- C12H8N (Cm, 84 atoms per cell, 120 K, diffraction): unit cell volume (measured) 808.8 Å³
- NaAlSiO4 (P32, 21 atoms per cell, 300 K, diffraction): unit cell volume (measured) 282.3 Å³
- LuGaZn2O5 ((1,2)-type, P63/mmc, 18 atoms per cell): unit cell volume (measured) 216.2 Å³
- K2SiF6 (hieratite, Fm-3m, 36 atoms per cell): unit cell volume (measured) 538 Å³
- CsVP2O7 (P21/c, Z = 4, diffraction): unit cell volume (measured) 620.8 Å³
- C10H8Cl4N2Pd (P-1, Z = 1, 150 K, diffraction): unit cell volume (measured) 332.2 Å³
- KNaP2H2O7 (P-1, 52 atoms per cell, diffraction): unit cell volume (measured) 675.7 Å³
- RbSmS2 (α-NaFeO2 type, R-3m, hexagonal axes, 12 atoms per cell, X-ray diffraction): unit cell volume (measured) 339.5 Å³
- SrOs4Sb12 (filled skutterudite, Im-3, 34 atoms per cell): unit cell volume (measured) 812.5 Å³
- Cs2OsBr6 (Fm-3m, 36 atoms per cell): unit cell volume (measured) 1228 Å³
- BaMnO3 (P63/mmc, Z = 2, diffraction): unit cell volume (measured) 135.4 Å³
- PrBS3 (Pna21, Z = 4, single crystal, 300 K, single-crystal XRD): unit cell volume (measured) 402.8 Å³
- PuPt3 (Pm-3m, Z = 1, X-ray diffraction): unit cell volume (measured) 69.27 Å³
- KInS2 (TlSe type, I4/mcm, 16 atoms per cell, 298 K): unit cell volume (measured) 402.7 Å³
- CoFeTiAl (F-43m, 16 atoms per cell, powder, room-temperature XRD refinement): unit cell volume (measured) 200.3 Å³
- EuGa2Ge4 (alloy, Cmcm, Z = 4, Guinier powder X-ray diffraction): unit cell volume (measured) 616.2 Å³
- GdPt2 (MgCu2 type, Fd-3m, 24 atoms per cell, X-ray diffraction): unit cell volume (measured) 445.1 Å³
- Pu2C3 (Pu2C3 type, I-43d, Z = 8): unit cell volume (measured) 540.3 Å³
- PrGa (Cmcm, 8 atoms per cell, diffraction): unit cell volume (measured) 211.6 Å³
- Ni3Al (Pm-3m, Z = 1, 295 K): unit cell volume (measured) 45.25 Å³
- Al2Fe2Bi2O9 (alloy, Pbam, 30 atoms per cell): unit cell volume (measured) 380.8 Å³
- ZrAl3 (I4/mmm, 16 atoms per cell, powder X-ray diffraction): unit cell volume (measured) 279 Å³
- La2NiRuO6 (P21/c, 20 atoms per cell, diffraction): unit cell volume (measured) 245.6 Å³
- C8H8HgN4S2 (Fdd2, 184 atoms per cell, 100 K, diffraction): unit cell volume (measured) 2281 Å³
- TlCdF3 (Pm-3m, 5 atoms per cell, compiled experimental lattice constant): unit cell volume (measured) 85.18 Å³
- Co2FeSi (L2_1, Fm-3m, Z = 4, single crystal, Laue diffraction): unit cell volume (measured) 181.3 Å³
- H4C3N2Cl (C2/m, 40 atoms per cell, 293 K, diffraction): unit cell volume (measured) 464 Å³
- K2LaP2S7 (P21/c, Z = 4, 169 K, diffraction): unit cell volume (measured) 1228 Å³
- SbI3 (DO5, R-3, hexagonal axes, Z = 6): unit cell volume (measured) 1020 Å³
- Sr6Li23 (Fm-3m, 116 atoms per cell, diffraction): unit cell volume (measured) 3409 Å³
- BaNa2 (P63/mmc, 12 atoms per cell, diffraction): unit cell volume (measured) 568 Å³
- MgLu (CsCl type, Pm-3m, 2 atoms per cell): unit cell volume (measured) 50.65 Å³